First-principles data

Q: What does r2SCAN meta-GGA give for BaIr2Tl5 (Immm) (P = 1.5 GPa)?
A: The near-Fermi-level density of states (DOS, window half-width ≈ 0.2 eV) is 0.450 states/eV per atom.

Task: estimate the r2SCAN meta-GGA result for Pd2Cu3Au (Cmmm).
Answer: formation enthalpy -0.13 eV per atom

Q: What does r2SCAN+U give for Ca2MgFeO6 (C2/m)?
A: The Fe local moment is 2.52 μB.

Q: What does mBJ give for Zn2PN3 (Cmc21)?
A: The theoretical width of the largest electronic gap close to EF is 3.832 eV and the theoretical occupied-unoccupied gap is 3.832 eV.
Experiment gives it a band gap of 3.8 eV (powder, 295 K, diffuse reflectance).

Task: estimate the r2SCAN+rVV10 with HSE06 band edges result for triclinic Bi4O7(010) with a tetragonal SrZnF4(112) overlayer.
Answer: VBM of SrZnF4 relative to Bi4O7 -4.86 eV and CBM of SrZnF4 relative to Bi4O7 0.71 eV

Task: estimate the r2SCAN+rVV10 result for hexagonal Nd(0001) grown on trigonal CaZn2As2(0001) (remark: this method failed a lab check: work of separation).
Answer: interface separation energy 2.12 J/m^2

Q: What does r2SCAN meta-GGA give for a random mixed crystal of Cu3V0.5P1.5O8 (P-1)?
A: The formation enthalpy is -1.67 eV per atom.

Q: What does r2SCAN+U give for Mn2SiO4 (Pnma)?
A: The vibrational Helmholtz free energy at 50 K is 75 meV per atom, the vibrational Helmholtz free energy at 100 K is 73 meV per atom, the vibrational Helmholtz free energy at 200 K is 65 meV per atom, the vibrational Helmholtz free energy at 298 K is 49 meV per atom, the vibrational Helmholtz free energy at 600 K is -32 meV per atom and the vibrational Helmholtz free energy at 1000 K is -195 meV per atom.